Calculated properties

Compound; Symmetry; Method; Molar heat capacity at constant volume at 50 K [J/(mol K)]; Molar heat capacity at constant volume at 100 K [J/(mol K)]; Molar heat capacity at constant volume at 200 K [J/(mol K)]; Molar heat capacity at constant volume at 298 K [J/(mol K)]; Molar heat capacity at constant volume at 600 K [J/(mol K)]; Molar heat capacity at constant volume at 1000 K [J/(mol K)]; measured
Mg₂SnSiP₄; I4̄; r²SCAN; 33.6; 82.4; 145.6; 171.2; 192.0; 196.8; -
Ni4Ir; I4/m; r²SCAN; 23.0; 70.0; 106.0; 116.0; 122.5; 124.0; -
rubidium palladium selenide Rb₂PdSe₂; Immm; r2SCAN+rVV10; 62.0; 98.0; 116.5; 121.0; 123.5; 124.5; -
strontium vanadium oxide SrV₁₀O₁₅; Cmce; r2SCAN+U; 47; 156; 372; 489; 601; 629; -
Zn2SiO4-V; Imma; r²SCAN; 15.4; 49.0; 98.0; 126.0; 158.2; 168.0; Zn2SiO4 (willemite, R-3): heat capacity 123.3 J/(mol K) (298 K)
SrMnPF; P4/nmm; r²SCAN; 19.6; 52.0; 82.0; 90.8; 97.6; 98.8; -
calcium indium aluminum sulfide CaInAlS₄; Cmcm; r²SCAN; 41.3; 88.2; 137.2; 155.4; 169.4; 172.9; -
YBO₃; R3̄c; r²SCAN; 13.0; 35.0; 64.0; 81.0; 106.5; 117.0; -
NaY(SO₄)₂; P2₁/m; r²SCAN; 41; 97; 158; 197; 257; 282; -
Ge3(PO4)F3; P1; r²SCAN; 64; 116; 178; 211; 251; 265; -
Ag₂SeS₃; Cc; r²SCAN; 60.6; 97.8; 129.6; 139.8; 147.0; 148.8; -
LiBaBS₃; P2₁/c; r²SCAN; 39.0; 73.8; 108.6; 124.2; 141.0; 146.4; -
zinc sulfide ZnS; P3m1; r²SCAN; 11.6; 25.4; 40.0; 45.0; 48.6; 49.4; ZnS (F-43m): heat capacity 46 J/(mol K) (298.15 K, evaluated table of thermochemical data)
Pt2Al; Pnma; r²SCAN; 26.7; 48.3; 65.1; 69.9; 73.5; 74.4; -
zinc indium chromium oxide ZnIn₂CrO₆; P1; r2SCAN+U; 29; 78; 154; 194; 233; 243; -
omeiite (OsAs2); Pnnm; r²SCAN; 12.9; 39.9; 62.4; 68.7; 73.2; 74.4; -
intermetallic CoRu₃; P6̄m2; r²SCAN; 16.0; 54.8; 84.4; 92.4; 98.0; 99.2; -
K₂Pb₂Ge₂O₇; P3̄; r²SCAN; 87; 155; 225; 261; 303; 316; -
BaSrMgSbP; Cmc2₁; r2SCAN+rVV10; 47.0; 87.0; 112.0; 118.5; 123.0; 124.0; -
calcium titanium fluoride CaTiF₅; C2/c; r2SCAN+U; 30.8; 75.6; 126.0; 147.7; 166.6; 171.5; -
ZnTaO₃F; P1̄; r²SCAN; 23.4; 55.2; 96.0; 116.4; 138.6; 145.2; -
chalcopyrite Ga2AsP; I-42d; r²SCAN; 22.0; 50.8; 80.0; 89.6; 97.2; 98.8; -
C15 TiCo₂; Fd3̄m; r²SCAN; 14.1; 40.2; 62.4; 68.7; 73.2; 74.1; -
potassium manganese telluride K₆MnTe₄; P6₃mc; r2SCAN+rVV10; 151; 229; 262; 268; 273; 274; -
chromium titanium vanadium selenide CrTiVSe₄; Cm; r²SCAN; 41.3; 104.3; 150.5; 163.1; 171.5; 173.6; -
Cu₂B₂Se₃S; C2; r²SCAN; 38.4; 89.6; 142.4; 166.4; 189.6; 196.0; -
intermetallic HoTl; Pm3̄m; r²SCAN; 34.8; 45.2; 48.6; 49.4; 49.8; 49.8; -
Ho₂OSeF₂; P6₃/m; r²SCAN; 30.0; 71.4; 114.0; 130.8; 144.6; 147.6; -
ZnCo(PO4)(OH); P-1; r2SCAN+U; 23.4; 61.2; 113.4; 144.9; 189.0; 206.1; -
Ba3ZnPtO6; R-3c; r²SCAN; 62; 129; 200; 232; 262; 270; -
Co2TeO3; C2/c; r2SCAN+U; 28.8; 61.8; 103.2; 123.0; 141.6; 146.4; -
TlBaAsS₄; P2₁/m; r2SCAN+rVV10; 70.0; 112.7; 148.4; 161.0; 170.8; 172.9; -